* La2MgCu3Zn4 in P-4m2: r2SCAN meta-GGA mean Bader charge (La) 1.46 e, mean Bader charge (Mg) 1.44 e, mean Bader charge (Cu) -0.70 e, mean Bader charge (Zn) -0.56 e
* Ta2Se3 in P21/m, +1% uniaxial strain along [100]: OFR2 density of states within about 0.2 eV of the Fermi level 0.422 states/eV per atom
* Y5HfZn6 in Immm: r2SCAN meta-GGA states at the Fermi level per eV per atom of its element (Y 4d) 1.08, states at the Fermi level per eV per atom of its element (Hf 5d) 1.21, states at the Fermi level per eV per atom of its element (Zn 3d) 0.019
* SrPdAgZn in R3m: r2SCAN meta-GGA (remark: metallic, and in good metals electrons carry most of the heat) bulk over shear modulus 2.28, longitudinal sound speed 3.55 km/s, transverse sound speed 1.87 km/s, mean sound speed 2.09 km/s, Debye temperature 219 K, minimum lattice thermal conductivity 0.50 W/(m K)
* Be4SiN4 in Cm: r2SCAN meta-GGA shear modulus 180 GPa, Young's modulus 426 GPa
* ErVO4 in I41/amd: HSE06 hybrid DFT bulk modulus 145 GPa [measured: bulk modulus = 136 GPa (from Brillouin-scattering elastic constants)]
* CaYGaGe in Amm2: r2SCAN meta-GGA elastic constant (C44) 39.1 GPa, elastic constant (C55) 43.0 GPa, elastic constant (C66) 62.9 GPa
* LaNiSb in P6_3/mmc: r2SCAN meta-GGA (remark: has imaginary modes; without LO-TO splitting) top optical phonon 213 cm⁻¹